Simulation summary

- Nb2CAs MAX phase: r2SCAN meta-GGA superconducting gap 0.15 meV, gap spread 29 %, London penetration depth 46 nm, coherence length 620 nm, Sommerfeld coefficient with phonon enhancement 4.5 mJ/(K² mol of formula units), states of both spins at Fermi level 0.33 per eV per atom; vs measured: Sommerfeld coefficient = 4.72 mJ/(mol K²) (MAX phase, low-temperature heat capacity)
- PdBi (P63/mmc): r2SCAN meta-GGA superconducting gap 0.054 meV, London penetration depth 34 nm, coherence length 2700 nm, Sommerfeld coefficient with phonon enhancement 2.7 mJ/(K² mol of formula units), states of both spins at Fermi level 0.40 per eV per atom, plasma energy 7.0 eV; vs measured: PdBi (monoclinic, P21): Sommerfeld coefficient = 4.54 mJ/(mol K²) (single crystal, specific heat)
- BaPtSi3 (I4mm): PBEsol + spin-orbit coupling superconducting gap 0.15 meV, gap spread 47 %, London penetration depth 55 nm, coherence length 630 nm, Sommerfeld coefficient with phonon enhancement 5.9 mJ/(K² mol of formula units), states of both spins at Fermi level 0.34 per eV per atom; vs measured: Sommerfeld coefficient = 5.7 mJ/(mol K²) (BaNiSn3 type, heat capacity)
- Ca2InN (Cmcm): r2SCAN meta-GGA superconducting gap 0.46 meV, gap spread 120 %, London penetration depth 95 nm, coherence length 120 nm, Sommerfeld coefficient with phonon enhancement 5.2 mJ/(K² mol of formula units), states of both spins at Fermi level 0.30 per eV per atom; vs measured: Sommerfeld coefficient = 4.24 mJ/(mol K²) (below 1.2 K, from the heat capacity, on a polycrystal)
- BaPtSb (P-6m2): PBEsol + spin-orbit coupling superconducting gap 0.57 meV, gap spread 40 %, London penetration depth 65 nm, coherence length 99 nm, Sommerfeld coefficient with phonon enhancement 10 mJ/(K² mol of formula units), states of both spins at Fermi level 0.76 per eV per atom; vs measured: Sommerfeld coefficient = 6.87 mJ/(mol K²) (by heat capacity, on single crystals)
- rock-salt LaTe: PBEsol + spin-orbit coupling superconducting gap 0.024 meV, London penetration depth 47 nm, coherence length 4000 nm, Sommerfeld coefficient with phonon enhancement 4.8 mJ/(K² mol of formula units), states of both spins at Fermi level 0.73 per eV per atom, plasma energy 5.0 eV; vs measured: Sommerfeld coefficient = 5.24 mJ/(mol K²) (NaCl type, separated from specific heat at medium temperatures)
- AlB2-type MgB2: r2SCAN meta-GGA superconducting gap 2.4 meV, gap spread 180 %, London penetration depth 36 nm, coherence length 49 nm, Sommerfeld coefficient with phonon enhancement 2.6 mJ/(K² mol of formula units), states of both spins at Fermi level 0.22 per eV per atom; vs measured: Sommerfeld coefficient = 2.529 mJ/(mol K²) (polycrystal, specific heat)
- ScPdSi (Pnma): r2SCAN meta-GGA superconducting gap 0.40 meV, gap spread 55 %, London penetration depth 80 nm, coherence length 120 nm, Sommerfeld coefficient with phonon enhancement 5.6 mJ/(K² mol of formula units), states of both spins at Fermi level 0.49 per eV per atom; vs measured: Sommerfeld coefficient = 4.89 mJ/(mol K²) (from 1.9 to 6 K, from the heat capacity, on a polycrystal)
- Sn4As3 (R-3m): r2SCAN meta-GGA superconducting gap 0.10 meV, London penetration depth 48 nm, coherence length 1200 nm, Sommerfeld coefficient with phonon enhancement 7.2 mJ/(K² mol of formula units), states of both spins at Fermi level 0.29 per eV per atom, plasma energy 5.0 eV; vs measured: Sommerfeld coefficient = 6.657 mJ/(mol K²) (in a structure assigned to a non-centrosymmetric group, from 0.37 to 2 K, by heat capacity, on a single crystal)
- L21 Ni2HfSn: r2SCAN meta-GGA superconducting gap 0.15 meV, gap spread 58 %, London penetration depth 59 nm, coherence length 430 nm, Sommerfeld coefficient with phonon enhancement 6.5 mJ/(K² mol of formula units), states of both spins at Fermi level 0.45 per eV per atom; vs measured: Sommerfeld coefficient = 6.36 mJ/(mol K²) (Heusler)